| Crystal | Symmetry | System | Method | Remark | net magnetic moment μ [μB/atom] | observed |
|---|---|---|---|---|---|---|
| tetragonal UMn2Ge2 (uranium manganese germanide) | I4/mmm | +2.4% biaxial strain parallel to (001) | HISS | - | 2.26 | unstrained UMn2Ge2 (I4/mmm): saturation moment per atom = 1.23 μB (single crystal, pulsed-field magnetisation along the easy c axis) |
| K2CeThSe4 | P2/m | - | r2SCAN+rVV10 | - | 0.00 | - |
| VPt3 | Pm-3m | - | r2SCAN | - | 0.34 | saturation moment per atom = 0.0253 μB (Cu3Au type, atomically ordered) |
| MgPdBi | F-43m | - | r2SCAN+rVV10 | - | 0.00 | - |
| tetragonal Sc2ZrAl intermetallic | I4/mmm | - | r2SCAN | - | 0.00 | - |
| tetragonal MnU2O2Se3 | I4/mmm | - | r2SCAN | - | 1.12 | - |
| tetragonal K3ZnNi2F9 (potassium zinc nickel fluoride) | P4/mmm | - | r2SCAN+U | - | 0.00 | - |
| hexagonal Zr6PdIn2 intermetallic | P-62m | - | r2SCAN | - | 0.00 | - |
| W2CoNi | I4/mmm | - | PBEsol | - | 0.05 | - |
| CeHBr2 | R3m | - | r2SCAN+rVV10 | - | 0.00 | - |
| Ag2FeSiS4 | Pc | spins parallel | HSE06 | - | 0.50 | - |
| monoclinic Mg3ZnSc8Se16 (magnesium zinc scandium selenide) | P2/m | - | r2SCAN+rVV10 | - | 0.00 | - |
| monoclinic K3Zn2(OH)2F5 | C2 | - | r2SCAN | - | 0.00 | - |
| monoclinic Zr9C (zirconium carbide) | Pc | - | r2SCAN | - | 0.00 | - |
| Ca2Co2AgAuGe4 | C222 | - | MS1 | not the ground state | 0.32 | - |
| In2SiTe | I-42d | - | HSE06+D3 | - | 0.00 | - |
| monoclinic Sc2CrSi2 (scandium chromium silicide) | C2/m | - | r2SCAN | - | 0.00 | - |
| hexagonal TaFeSi (tantalum iron silicide) | P-62m | - | r2SCAN | - | 0.00 | - |
| orthorhombic CsBeCrTe3 (cesium beryllium chromium telluride) | Cmcm | - | r2SCAN+rVV10 | - | 0.50 | - |
| Chevrel-phase YbMo6S8 | - | - | r2SCAN | the magnetic order is undecided | 0.04 | - |
| SnP2S7 | C2 | - | r2SCAN+rVV10 | - | 0.00 | - |
| tetragonal RbBiCu2F8 (rubidium bismuth copper fluoride) | I422 | - | r2SCAN+U | - | 0.00 | - |
| trigonal Li3BaYCd2Sb4 | P3m1 | - | r2SCAN | - | 0.00 | - |
| tetragonal LaAu4 intermetallic | I4/mmm | - | r2SCAN | - | 0.00 | - |
| rhombohedral PuZn3As3 (plutonium zinc arsenide) | R-3 | - | r2SCAN | - | 0.00 | - |
| pyrite-type MnTe2 | Pa-3 | - | r2SCAN+rVV10 | - | 0.00 | - |
| cubic RbBiO3 (rubidium bismuth oxide) | Pn-3 | - | r2SCAN | - | 0.00 | - |
| C15 ZrV2 | - | - | revTPSS | - | 0.00 | - |
| Sc2RhCu | Pmma | - | r2SCAN | - | 0.00 | - |
| orthorhombic Zr5Pd3 intermetallic | Pmmm | - | r2SCAN | - | 0.00 | - |
| cubic Cs2KZnF6 (cesium potassium zinc fluoride) | Fm-3m | - | r2SCAN | - | 0.10 | - |
| monoclinic LiPuBr3 (lithium plutonium bromide) | P21/m | - | r2SCAN+U | - | 1.20 | - |